{"compound": "RbSb2Se4", "space_group": "P-1", "method": "HSE06 + SOC", "undoped conductivity over relaxation time (best conducting, 900 K) [×10¹⁸ per Ω m s]": 0.0010, "undoped conductivity over relaxation time (second, 900 K) [×10¹⁸ per Ω m s]": 0.00050, "undoped conductivity over relaxation time (third, 900 K) [×10¹⁸ per Ω m s]": 0.00021}
{"compound": "Cd2Hg5Te7", "space_group": "R3m", "method": "r2SCAN+rVV10", "remark": "doubtful: it includes the strain energy of another functional's geometry", "formation energy [eV/atom]": -0.25}
{"compound": "melilite-type Eu2MnSi2O7", "method": "r2SCAN+U", "remark": "may be too low, without LO-TO splitting", "highest phonon frequency [cm-1]": 1035}
{"compound": "tungstenite (WS2)", "space_group": "P63/mmc", "system": "Ga-on-W substitution (Ga_W), in the growth that favours it most", "method": "r2SCAN+rVV10 with HSE06 band edges", "remark": "further charges may be stable", "formation energy with Fermi level at valence band top (charge +1) [eV]": 4.24, "formation energy with Fermi level at valence band top (charge 0) [eV]": 3.92, "formation energy with Fermi level at valence band top (charge -1) [eV]": 4.42}
{"compound": "PtPdAl2", "space_group": "Fm-3m", "method": "revTPSS", "volume [Å³/atom]": 14.2}
{"compound": "La0.125Y0.875VO4", "space_group": "I41/amd", "system": "random-alloy phase", "method": "r2SCAN", "mixing energy [meV/atom]": 4.6, "interaction parameter [eV per shared site]": 0.254, "density [g/cm³]": 4.29, "volume above Vegard's law [%]": 0.0}
{"compound": "YTiNbIr2", "space_group": "I-4m2", "method": "PET-OMAD-S (machine-learned potential)", "bulk modulus [GPa]": 159}
{"compound": "RbCuZrS3", "space_group": "Cmcm", "method": "r2SCAN shifted to the HSE06 gap", "refractive index at 589 nm (along a)": 2.95, "refractive index at 589 nm (along b)": 2.62, "refractive index at 589 nm (along c)": 3.25}
{"compound": "In4Ga3P6As", "space_group": "Imm2", "system": "neutral P vacancy (V_P) (site 3 of 6), 28-atom cell", "method": "r2SCAN", "calculated widest gap near the Fermi level [eV]": 0.532, "calculated gap between filled and empty levels [eV]": 0.000}
{"compound": "ordered Na2Se0.75S0.25", "space_group": "Pm-3m", "method": "optB88-vdW", "hole mass (harmonic mean over directions) [m_e]": 0.808}
{"compound": "AgMgInTe3", "space_group": "Cm", "method": "r2SCAN+rVV10 with independent particles and HSE06's gap, at long wavelengths", "long-wave birefringence by independent particles": 0.038, "long-wave refractive index by independent particles": 2.71}
{"compound": "TaPd5", "space_group": "Cmmm", "method": "r2SCAN", "calculated band gap [eV]": 0.00}
{"compound": "Ba2LaB18", "space_group": "P4/mmm", "method": "r2SCAN", "field gradient Vzz (Ba) [×10²¹ V/m²]": 0.05, "field gradient's asymmetry (Ba)": 0.00, "quadrupole coupling size (Ba) [MHz]": 0.291, "highest NQR line (Ba) [MHz]": 0.145}
{"compound": "L12 Ni3Fe", "space_group": "Pm-3m", "method": "MN12-SX", "density of states within about 0.2 eV of the Fermi level [states/eV per atom]": 0.284, "spin polarisation near the Fermi level [%]": -37.82, "largest spin moment on one atom [μB]": 3.391, "expt.": "ordered moment 2.97 μB (for Fe, neutron diffraction)"}
{"compound": "α-quartz SiO2", "space_group": "P3221", "system": "complex formed by an As-on-Si substitution and a Mg-on-Si substitution (As_Si–Mg_Si)", "method": "HSE06", "binding energy (positive if they attract) (As_Si(+1) + Mg_Si(-1) → As_Si–Mg_Si(0)) [eV]": 1.76, "binding energy (positive if they attract) (As_Si(+1) + Mg_Si(-2) → As_Si–Mg_Si(-1)) [eV]": 2.66}
{"compound": "MoNi3Rh3", "space_group": "P63/m", "method": "r2SCAN", "calculated band gap [eV]": 0.00}